Computed values

| Compound | Symmetry | System | Method | Remark | Result | lab value |
|---|---|---|---|---|---|---|
| CsCrP2O7 | P21/c | at 300 K | r2SCAN+U | - | lattice thermal conductivity 1.7 W/(m K); isotopically pure lattice thermal conductivity 1.7 W/(m K); lattice thermal conductivity in 100 nm grains 1.4 W/(m K); lattice thermal diffusivity 0.85 mm²/s; isochoric heat capacity 1.96 MJ/(m³ K); heat capacity weighted anharmonic linewidth percent of frequency 2.1 | - |
| hafnium disilicide on 6H-SiC(000-1) | - | - | r2SCAN with HSE06 band edges | this method failed its lab check | electron barrier 1.51 eV; hole barrier 1.40 eV | - |
| InPdCa2O6 | P2_1/c | - | HSE06 | - | sizes of the largest moments within atomic spheres (Pd) 0.32 μB; sizes of the largest moments within atomic spheres (O) 0.17 μB | - |
| Sr2GeTe2F2 | P-4m2 | - | SCAN+rVV10 | - | volume 26 Å³ per atom | - |
| TiZr2Se6 | C2/m | hole-type charge carriers | r2SCAN+SOC | The undoped crystal's own electrons and holes change the coefficient by 10 μV/K or more up to 10¹⁹ per cm³ at 300 K, up to 10²⁰ at 600 K and up to 10²⁰ at 900 K, and the second set's often at heavier doping and lower temperature too. Those values hang on the gap, and on giving electrons and holes the same relaxation time. r2SCAN usually makes a gap too narrow. HSE06 gives these bands a gap of 0.47 eV | highest power factor over relaxation time (300 K) 7.7 ×10¹⁰ W/(m K² s); highest power factor over relaxation time (600 K) 22 ×10¹⁰ W/(m K² s); highest power factor over relaxation time (900 K) 37 ×10¹⁰ W/(m K² s) | - |
| Zn2Au6Ag | C2/m | - | r2SCAN | - | colour CIELAB (L*) 89; colour CIELAB (a*) 4; colour CIELAB (b*) 22; colour CIELAB (C*) 22 | - |
| copper gallium sulfide (110) contacted by VRh3(110) | - | - | r2SCAN+rVV10 with HSE06 band edges | this method failed a lab check: a barrier's change between two metals on one substrate | electron barrier 1.15 eV; hole barrier 1.03 eV | - |
| perovskite CaZrS3 | Pnma | interstitial H | HSE06 | further charges may be stable | transition level above valence band (+1/-1) 1.97 eV; transition level below conduction band (+1/-1) 0.06 eV | - |
| NiPdF6 | R-3 | - | PBEsol | - | calculated widest gap near the Fermi level 0.701 eV; calculated gap between filled and empty levels 0.701 eV | - |
| ZnCa2P2 | P6_3/mmc | - | r2SCAN | - | field gradient Vzz (Ca) 1.45 ×10²¹ V/m²; field gradient's asymmetry (Ca) 0.00; quadrupole coupling size (Ca) 1.43 MHz; highest NQR line (Ca) 0.306 MHz; field gradient Vzz (Zn) 9.84 ×10²¹ V/m²; field gradient's asymmetry (Zn) 0.00 | - |
| In2CaGe2 | P-3m1 | - | r2SCAN | - | field gradient Vzz (Ca) 0.54 ×10²¹ V/m²; field gradient's asymmetry (Ca) 0.00; quadrupole coupling size (Ca) 0.535 MHz; highest NQR line (Ca) 0.115 MHz; field gradient Vzz (In) 4.74 ×10²¹ V/m²; field gradient's asymmetry (In) 0.00 | - |
| AlIn2ScN4 | Cmmm | - | r2SCAN | - | lowest optical phonon at the zone centre (negative if imaginary) 79.01 cm⁻¹ | - |
| B2 AuTm | - | - | PBEsol | - | volume 21 Å³ per atom | volume = 21.73 Å³/atom (diffraction) |
| CrCoI6 | C2/c | - | r2SCAN+U+rVV10 | - | states at Fermi level with spin-orbit coupling 0.77 per eV per atom | - |
| Zn3Pd4Fe | P4/mmm | - | r2SCAN | - | plasma frequency 5.15 eV; rms Fermi velocity 6.12 ×10⁵ m/s; resistivity times mean free path 13.0 ×10⁻¹⁶ Ω m²; lowest plasma frequency 5.11 eV; highest plasma frequency 5.17 eV; resistivity times mean free path along best axis 11.9 ×10⁻¹⁶ Ω m² | - |
| BiLiNa2O4 | P2/c | - | an optimally tuned hybrid (PBE-based) | - | tuned share of exact exchange at short range 24.2 %; spread of the Wannier function that it's tuned on 0.96 Å² | - |
| Ti2S | P6_3/mmc | cell parameters taken from Zr2S | LDA | - | density of states within about 0.2 eV of the Fermi level 0.967 states/eV per atom | - |
| ScTiGa | P4/nmm | - | r2SCAN | - | interband ε2 (0.5 eV) 26; interband ε2 (0.75 eV) 28; interband ε2 (1 eV) 34; interband ε2 (1.25 eV) 35; interband ε2 (1.5 eV) 34; interband ε2 (2 eV) 14 | - |
| In2Ba | Imma | biaxially strained by -0.75% in the (001) plane | PBEsol | - | lowest optical phonon at the zone centre (negative if imaginary) 60.08 cm⁻¹ | - |
| Nb6YCl18 | R-3 | - | HSE06 | - | calculated band gap 0.7 eV | - |
| Al4CdAs4S | R3m | - | GW (G0W0@r2SCAN) | - | calculated least direct gap 2.63 eV; quasiparticle weight at valence top 0.78; quasiparticle weight at conduction bottom 0.80; calculated band gap with spin-orbit coupling 2.54 eV; calculated least direct gap with spin-orbit coupling 2.54 eV | - |
| Y2CaGe2 | P4/mbm | - | r2SCAN | - | permittivity at 633 nm (ε1) 8.2; permittivity at 633 nm (ε2) 18 | - |
| CoFe2Ti3 | P4/mmm | - | r2SCAN | - | wavelength (dip in reflectance) 520 nm; reflectance (dip in reflectance) 51 % | - |
| AuCo8 | I4/mmm | - | r2SCAN | - | reflectance (450 nm) 61 %; reflectance (550 nm) 66 %; reflectance (633 nm) 68 %; reflectance (650 nm) 68 % | - |